Simulation summary

crystal & symmetry & system & functional & remark & result & experiment \\
\hline
rhombohedral Mn$_2$TiSnO$_6$ & R3 & - & r2SCAN+U & - & shear modulus G 84.8 GPa; E 221 GPa; Poisson ratio (ν) 0.30; ρ$_{calc}$ 5.50 g/cm3; modulus of hydrostatic compression 183 GPa; A$_U$ 0.07 & - \\
monoclinic ZrSi$_2$O$_6$ & C2/c & V$_{Zr}$ defect, at the defect's most favorable μ limit & r2SCAN with HSE06 band edges & further charges may be stable & formation energy with the Fermi level at midgap 5.80 eV & - \\
monoclinic Y$_2$Zn$_3$Ga$_2$ & C2/m & - & DFT (r2SCAN) & - & yttrium electric field gradient (V$_{zz}$) 2.98 ×10²¹ V/m²; quadrupole asymmetry parameter for yttrium 0.16; gallium electric field gradient (V$_{zz}$) -6.96 ×10²¹ V/m²; quadrupole asymmetry parameter for gallium 0.89; abs(C$_Q$) for Ga 28.8 MHz; highest-frequency Ga NQR line 16.2 MHz & - \\
cubic K$_2$TaBr$_6$ & Fm$\bar{3}$m & - & DFT-PBEsol & - & mean atomic volume 30.6 A^3/atom & - \\
orthorhombic YMnAl & Imma & - & PBEsol+DMFT at 600 K with a fixed double counting & - & magnetic-ion PDOS normalized to the total DOS at the poorer DMFT gap edge (0 when the gap is absent or determined by a wide band) 0.00 %; mean persistent Mn moment (DMFT) 3.24 μ_B & - \\
monoclinic La(OH)$_2$F & P2$_1$/m & - & DFT (r2SCAN) & - & average Bader charge of La 2.30 e; average Bader charge of O -1.28 e; average Bader charge of H 0.55 e; average Bader charge of F -0.82 e & - \\
orthorhombic AlBS$_3$ & Cmc2$_1$ & - & r2SCAN+rVV10 & - & shear modulus G 33.5 GPa; E 82.4 GPa; Poisson ratio (ν) 0.23; ρ$_{calc}$ 2.66 g/cm3; modulus of hydrostatic compression 37.4 GPa; A$_U$ 7.1 & - \\
KMgAsSe3 & P21/m & - & r2SCAN+rVV10 & - & hole mass along the b-axis 0.32 m_e; effective mass of holes at 3° to the a-axis 1.8 m_e; hole mass 3° off the ab-plane normal 24 m_e & - \\
T-YTaO4 & I41/a & Ta vacancy & hybrid DFT (HSE06) & - & transition level ε(0/1-) measured from the VBM 2.25 eV; transition level ε(0/1-) measured down from the CBM 3.80 eV; transition level ε(1-/2-) measured from the VBM 2.35 eV; transition level ε(1-/2-) measured down from the CBM 3.70 eV & - \\
tetragonal Ag$_3$Hg$_2$In$_3$Te$_8$ & P$\bar{4}$ & pair: Ag Hg & PET-MAD scaled to r2SCAN+rVV10, in a cluster expansion on structures that the potential relaxed and DFT didn't & - & disordering temperature T$_{dis}$ (DFT-scaled MLIP-CE) 850 K; antisite fraction at 1000 K (MLIP cluster expansion scaled to DFT) 27.4 %; ordering energy ΔE$_{ord}$ (CE of a machine-learned interatomic potential, with scaling to DFT) 20 meV/atom & - \\
A15 V$_3$Ir & - & - & DFT (r2SCAN) & - & C11 489 GPa; C12 141 GPa; C44 113 GPa & - \\
Ba3Pt2 & R-3c & - & DFT (r2SCAN) & - & worst-axis resistivity scaling figure of merit ρ$_0$ × λ 50.9 ×10⁻¹⁶ Ω m²; spin polarization of the current -25 % & - \\
HfGa2 & I41/amd & - & HSE06+SOC & - & undoped a-axis Seebeck coefficient at 600 K 9 uV/K; undoped a-axis Seebeck coefficient at 900 K 15 uV/K; Seebeck coefficient S$_c$ of the undoped material at 300 K 0 uV/K; Seebeck coefficient S$_c$ of the undoped material at 600 K 0 uV/K & - \\
hexagonal Hf$_3$CoPd$_2$Zn$_3$ & P$\bar{6}$2m & - & DFT (r2SCAN) & - & zinc electric field gradient (V$_{zz}$) 1.18 ×10²¹ V/m²; quadrupole asymmetry parameter for zinc 0.49; abs(C$_Q$) for Zn 3.48 MHz; highest-frequency Zn NQR line 1.00 MHz & - \\
monoclinic InSb$_2$S$_4$Cl & C2/m & - & r2SCAN+rVV10 & - & calculated minimum direct energy gap 1.82 eV & band gap = 1.8 eV (UV-vis diffuse reflectance) \\
InAsSe & Pnma & - & vdW-DF3-opt2 & - & mean atomic volume 26.6 A^3/atom & - \\
CaSc2In3 & P4/mmm & - & DFT (r2SCAN) & - & Ca 3d partial density of states at the Fermi level per eV per Ca atom 0.42; Sc 3d partial density of states at the Fermi level per eV per Sc atom 1.27; In 5s partial density of states at the Fermi level per eV per In atom 0.042; In 5p partial density of states at the Fermi level per eV per In atom 0.25 & - \\
CaAl2SiN4 & Pmn21 & - & DFT (r2SCAN) & signs depend on the cell's orientation & r$_{23}$^ion 0.51 pm/V; r$_{42}$^ion 0.43 pm/V; r$_{51}$^ion 0.37 pm/V; r$_{13}$^ion 0.36 pm/V & - \\
trigonal Ba$_2$CaTe$_3$ & P$\bar{3}$m1 & - & SCAN+rVV10 & - & formation energy from the elements -1.95 eV atom⁻¹ & - \\
monoclinic AgB$_2$PO$_6$ & C2/c & - & r2SCAN+rVV10 & - & K/μ 1.76; speed of sound (longitudinal) 4.63 km/s; sound velocity v$_T$ (shear mode) 2.63 km/s; mean sound velocity v$_m$ 2.92 km/s; Debye temp. 390 K; minimum lattice thermal conductivity κ$_{min}$ 1.1 W/mK & - \\
rhombohedral perovskite LaAlO$_3$ & - & nearest-neighbor V$_{La}$–Sr$_{La}$ pair & hybrid DFT (HSE06) & Sr_La–v_La(0) has rearranged away from the named sites; the host may rearrange around Sr_La–v_La(0) & complex binding energy for neutral pair from neutral constituents (positive means attraction) 1.03 eV & - \\
cubic Ti$_3$Al & Pm$\bar{3}$n & - & DFT (r2SCAN) & - & plasma frequency 2.42 eV; root mean square (RMS) electron velocity on the Fermi surface 2.12 ×10⁵ m/s; electrical resistivity times electron MFP 18.7 ×10⁻¹⁶ Ω m²; spin polarization of the current 32 % & - \\
Mn5Si3-type Zr$_5$Si$_3$ & P6$_3$/mcm & - & revPBE+D3 & - & longitudinal wave velocity v$_l$ 6.62 km/s; S-wave velocity V$_S$ 3.94 km/s; Debye temp. 492 K & Debye temperature = 434 K (calorimetric, low-temperature specific heat) \\
hexagonal AuS & P6$_3$/mmc & - & RPA@r2SCAN & - & E − E(P21/c) 385.6 meV/atom & - \\
trigonal Se & P3$_2$21 & - & r2SCAN+rVV10 & - & VB1–VB2 splitting 0.19 eV & - \\
a-La$_{0.6}$Zr$_{0.4}$O$_{1.7}$ deposited on 4H-SiC & - & - & r2SCAN with hybrid band edges & a learned potential made the glass & hole tunneling barrier 2.08 eV & - \\
tetragonal Ta$_5$Nb$_4$Rh & P4/mmm & - & DFT (r2SCAN) & - & interband contribution to ε$_2$ at 0.5 eV 109; interband contribution to ε$_2$ at 0.75 eV 57; interband contribution to ε$_2$ at 1 eV 42; interband contribution to ε$_2$ at 1.25 eV 39; interband contribution to ε$_2$ at 1.5 eV 26; interband contribution to ε$_2$ at 2 eV 17 & - \\
monoclinic AuSn$_4$Sb & C2/c & - & DFT-PBEsol & - & bulk modulus B 60 GPa & - \\
monolayer phosphorene on Sb(0001) & - & - & r2SCAN+rVV10 & - & unrelaxed work of adhesion 0.310 J m⁻²; interlayer spacing at the contact 3.358 Å; work function Φ of the contact 4.312 eV; vacuum level shift on adding the 2D layer 0.220 eV & - \\
triclinic Hf$_2$ON$_2$ & P1 & V$_{N}$ defect, Wyckoff position 1a (0.98, 0.2, 0.92) & DD-RSH-CAM & further charges may be stable & transition level ε(3+/2+) measured from the VBM 1.55 eV; transition level ε(3+/2+) measured down from the CBM 2.00 eV; transition level ε(2+/1+) measured from the VBM 2.14 eV; transition level ε(2+/1+) measured down from the CBM 1.41 eV & - \\
tetragonal Ti$_3$Ag$_2$ & I4/mmm & - & DFT (r2SCAN) & - & volume magnetization μ$_{0M}$ 0.060 T; spin polarization ratio at the Fermi level 31 % & - \\
La4Cu3In5 & P-6m2 & - & DFT-PBEsol & - & shear modulus G 29 GPa; E 74 GPa & - \\